First-principles data

cesium vanadium tin antimonide (CsV9Sn7Sb4) in P6/mmm, hexagonal
functional: r2SCAN+rVV10
largest atomic magnetic moment: 1.59 Bohr magnetons
saturation magnetisation μ_0M_s: 0.02 T
unsigned degree of spin polarisation at E_F: 2 %
energy gain of the FM state over the most stable alternative spin configuration: -32.7 meV per magnetic atom

calcium manganese oxide (CaMn4O6) in P2_1, monoclinic
functional: r2SCAN+U
crystal density: 4.81 g cm⁻³

Mg2ScUO6 in R3
functional: r2SCAN+U
atomic volume: 11.9 Å³/atom

amorphous Ga2O3, Ca on Ga's site, mean over sites
functional: HSE06
remark: this method missed its lab check; a learned potential made the glass; only 1 of 6 sites gave a value
vertical level position in the gap measured from E_V, charge change -1 to 0: 0.16 eV
vertical transition level (-1 → 0), depth below the conduction band minimum: 3.63 eV

Pd5GeBi in P4/mmm, tetragonal
functional: r²SCAN
hyperbolic spectral bandwidth Δ(ħω): 0.00 eV
mean interband ε″ (800–2500 nm): 41

Zr-Fe-Pt-Bi compound Zr2FePtBi2 in I-42d, tetragonal
functional: r²SCAN
E_form: -0.51 eV per atom

orthorhombic SiS2 in Ibam, orthorhombic, Ir(Si), 1-in-16 replacement
functional: r²SCAN
theoretical largest energy gap near the Fermi level: 0.873 eV
theoretical occupied-unoccupied gap: 0.639 eV

Tl2Co(SeO4)2·6H2O in P21/c
functional: r2SCAN+U
principal component of the electric field gradient at the selenium site: -1.77 ×10²¹ V/m²
EFG asymmetry parameter η at the Se site: 0.53

Pr-Ni-In compound Pr5Ni6In11 in Cmmm, orthorhombic, (110) face, top layer In, then Pr and Ni and, on the other side, top layer Pr, then Ni
functional: r²SCAN
γ_avg: 1.20 J/m2
half the trace of the mean surface stress tensor (tensile positive): 1.6 N/m

yttrium nickel fluoride (Y2NiF8) in C2/m, monoclinic
functional: HSE06
maximum spin magnetic moment on a single atom: 1.793 Bohr magnetons

amorphous Ge47Te36Se17
functional: r2SCAN+rVV10
remark: a learned potential made the glass
volumetric mass density: 5.24 g cm⁻³

ordered AgGa0.75Al0.25 in C2/m, monoclinic
functional: r²SCAN
principal component of the electric field gradient at the aluminum site: -1.66 ×10²¹ V/m²
EFG asymmetry parameter η at the Al site: 0.14
absolute value of eQV_zz/h at the aluminum nucleus: 5.88 MHz
highest Al NQR frequency: 1.76 MHz

ordered GaSe0.5S0.5 in P-3m1, trigonal
functional: r2SCAN+rVV10 shifted to the HSE06 gap
theoretical offset of the absorption onset above the band gap: 0.32 eV
E_onset (direct absorption, α = 10/μm): 3.73 eV
linear absorption coefficient (direct transitions, 589 nm): 0.00 per μm
ideal solar cell efficiency η (thickness L = 0.5 μm, direct absorption): 11.3 %

potassium calcium fluoride (K3Ca4F12) in Im-3, cubic
functional: r²SCAN
on-site magnetic moment m_F: 0.08 Bohr magnetons

BaPd2Ga5 in Immm
functional: r²SCAN
hyperbolic spectral bandwidth Δ(ħω): 0.00 eV
mean interband ε″ (800–2500 nm): 45

scandium zinc nitride (Sc3ZnN) in R-3c, rhombohedral, (10-14) face
functional: r²SCAN
surface energy: 1.83 J/m2

Zr-Pd-Au-Al compound Zr3PdAu5Al3 in Imm2, orthorhombic
functional: optB88-vdW
atomic volume: 18.1 Å³/atom

Fe12O13 in P1, at 300 K
functional: r2SCAN+U
frequency ω at which the normalized cumulative κ_L reaches 50%: 69 1/cm
frequency ω at which the normalized cumulative κ_L reaches 90%: 140 1/cm

KNaV2O6 in C2/c
functional: r²SCAN
highest lattice vibrational frequency: 1028 1/cm
ω_LO,max at Γ: 1017 1/cm
mean vibrational frequency: 368 1/cm
Θ_D from the first moment of the phonon DOS: 706 K
widest phononic band gap: 108 1/cm
zero-point energy: 68.4 meV per atom

VO(AsO4) in Cc, monoclinic
functional: r2SCAN shifted to the HSE06 gap
refractive index in the long-wavelength limit: 2.06
electronic dielectric constant: 4.25
refractive index at 589 nm: 2.14
Δn (long-wavelength limit): 0.071
589 nm birefringence: 0.072
Abbe's number: 18

Ho2CuGe4O12 in P-1
functional: r²SCAN
atomic volume: 13.1 Å³/atom
experiment: volume = 13.06 Å³/atom (diffraction)

Li-Ho-Al compound LiHo4Al3 in I4/mmm, tetragonal
functional: r²SCAN
crystal density: 6.71 g cm⁻³
E_hull (compound itself excluded from the hull): -1 meV per atom
D(E_F): 0.33 per eV per atom

calcium bismuth vanadium oxide (Ca2BiVO6) in Cmc2_1, orthorhombic
functional: r²SCAN
theoretical smallest direct gap including spin–orbit coupling (SOC): 3.26 eV

minyulite (KAl2(PO4)2(OH)·4H2O)
functional: r2SCAN+rVV10
B/G ratio: 1.53
v_l: 6.76 km/s
shear-wave speed c_s: 4.00 km/s
v_m: 4.43 km/s
Debye temperature θ_D: 631 K
minimum lattice thermal conductivity κ_min: 1.9 W/m·K